Ti₂CuSn in P4/mmm, No. 123 by r2SCAN meta-GGA -> calculated band gap with spin-orbit coupling 0.00 eV
WPdPt₄ in Pmmm, No. 47 by r2SCAN meta-GGA -> calculated band gap with spin-orbit coupling 0.00 eV
La₂PtSe in R-3m, No. 166 by r2SCAN+rVV10 -> calculated band gap with spin-orbit coupling 0.00 eV
Cu₂Cd₀.₅Zn₀.₅GeS₄ in Pmn2₁, No. 31, random alloy by HSE06 hybrid DFT -> calculated band gap with spin-orbit coupling 1.73 eV, calculated gap bowing -0.04 eV
K₄Sc₃PaTe₈ in R-3m, No. 166 by r2SCAN+rVV10 -> calculated band gap with spin-orbit coupling 0.00 eV
Rh₅IrIn₆ in P2/m, No. 10 by r2SCAN meta-GGA -> calculated band gap with spin-orbit coupling 0.00 eV
Ni₃Pb₂S₂ in R-3m, No. 166 by r2SCAN meta-GGA -> calculated band gap with spin-orbit coupling 0.00 eV
Ru₂TaSn in I4/mmm, No. 139 by r2SCAN meta-GGA -> calculated band gap with spin-orbit coupling 0.00 eV
Hf₁₀FeSnSb₄ in I422, No. 97 by r2SCAN meta-GGA -> calculated band gap with spin-orbit coupling 0.00 eV
TaCo₆Zn₅ in Cmmm, No. 65 by r2SCAN meta-GGA -> calculated band gap with spin-orbit coupling 0.00 eV
Mg₂CuAuSb₂ in Pm, No. 6 by r2SCAN meta-GGA -> calculated band gap with spin-orbit coupling 0.00 eV
HfIrGe in Pnma by r2SCAN meta-GGA -> calculated band gap with spin-orbit coupling 0.00 eV; vs measured: band gap = 0 eV (a metal, no gap)
Ra₆NpO₈ in Fm-3m, No. 225 by r2SCAN meta-GGA -> calculated band gap with spin-orbit coupling 0.00 eV
BiNiTe in P3m1 by r2SCAN+rVV10 -> calculated band gap with spin-orbit coupling 0.00 eV
Cu₂Zn₀.₃₇₅Mg₀.₆₂₅SiS₄ in Pmn2₁, No. 31, random alloy by HSE06 hybrid DFT -> calculated band gap with spin-orbit coupling 2.83 eV, calculated gap bowing 0.35 eV
Zr₁₂In₃Sb in Pmmm, No. 47 by r2SCAN meta-GGA -> calculated band gap with spin-orbit coupling 0.00 eV
Ba2LaPt4Sn3 in P-4m2 by r2SCAN meta-GGA -> calculated band gap with spin-orbit coupling 0.00 eV
Au5InBi in P4/mmm by r2SCAN meta-GGA -> calculated band gap with spin-orbit coupling 0.00 eV
BaNdEuNbO₆ in P-1, No. 2 by HSE06 hybrid DFT (remark: 4f levels left out) -> calculated band gap with spin-orbit coupling 1.49 eV
Ag₀.₅Cu₀.₅InTe₂ in I-42d, No. 122, random alloy by HSE06 hybrid DFT -> calculated band gap with spin-orbit coupling 0.82 eV, calculated gap bowing 0.05 eV
Sc₂CoIrGa₄ in Amm2, No. 38 by r2SCAN meta-GGA -> calculated band gap with spin-orbit coupling 0.00 eV
Nb₂Ni₂Au in P4/mbm, No. 127 by r2SCAN meta-GGA -> calculated band gap with spin-orbit coupling 0.00 eV
Nb2RuAu in P4/mmm by r2SCAN meta-GGA -> calculated band gap with spin-orbit coupling 0.00 eV
Co₂RhIrSe₈ in P2/m, No. 10 by r2SCAN meta-GGA -> calculated band gap with spin-orbit coupling 0.00 eV